Calculated properties

MgZn2-type KPb2; isotropic Eliashberg theory in PBEsol; superconducting transition temperature from isotropic Eliashberg theory 1.1 K
AcMoBO6 (P1); r2SCAN+rVV10; ΔEf -2.9 eV/atom
LiZnP (F-43m, No. 216); r²SCAN; total magnetic moment per atom 0.0 μB/atom
RbGeH3 (Pnma, No. 62); G0W0 with the Bethe-Salpeter equation (from r2SCAN); calculated Eg^opt (G0W0+BSE) 3.92 eV; lowest direct exciton energy (G0W0+BSE) 3.92 eV; calculated binding energy of the exciton associated with the optical gap 0.66 eV
Tl2Hg3Ge2Se8 (C2); HSE06; calculated direct gap Eg^dir 2.43 eV
CuI (F-43m, No. 216); HSE06; calculated VBM–CBM gap 2.8 eV; vs experimental value: CuI (γ, cubic, F-43m): band gap = 3.12 eV (direct, at low temperature)
In2NiSn (P3m1, No. 156), at 8 GPa; GGA-PBEsol; calculated VBM–CBM gap 0.0 eV
CdHSI (Pmn21); r²SCAN; hydrostatic piezoelectric coefficient dh 75.1 pC/N; lowest principal piezoelectric d coefficient (E ∥ polar axis) -28.0 pC/N; largest shear piezoelectric strain constant 103.3 pC/N; maximum thickness-shear mode (TSM) coupling k² 26.2 %
LaCo2B2 (I4/mmm, No. 139), +2% uniaxial strain along [001]; GGA-PBEsol; minimum optical phonon frequency ω_min at the Γ point (imaginary modes negative) 121.3 cm-1; phonon contribution to the basal-plane electrical resistivity at 300 K 25.09 μΩ·cm; 300 K lattice-scattering resistivity along c 16.78 μΩ·cm; λ 0.329; electronic mean free path at T = 300 K 7.095 nm; vs experimental value: unstrained LaCo2B2 (I4/mmm): resistivity = 70 μΩ cm (polycrystal, 300 K, DC four-probe)
Pd5Bi4 (Pmm2); r²SCAN; crystallographic density Dx 11.70 g/cm^3; signed distance to the hull of all other phases (positive above) 35 meV per atom; crystal binding energy relative to isolated atoms 3.54 eV/atom; DOS(EF) 0.45 per eV per atom
Hf3Mo3BeAs2 (P-62m); r²SCAN; Fermi velocity vF 1.92 10⁵ m/s
LiPdH2 (R-3m); r²SCAN; ρel-ph (T = 300 K, lowest-resistivity direction) 2.20 μΩ·cm; maximum-to-minimum directional resistivity ratio 19.67; phonon-limited resistivity at 77 K from the Ziman formula (r2SCAN) 0.46 μΩ·cm; phonon-limited temperature coefficient of resistivity α (r2SCAN, 300 K) 0.423 % per K; Drude relaxation time at 300 K (r2SCAN) 65.5 fs; Drude plasma frequency calculated with r2SCAN 4.81 eV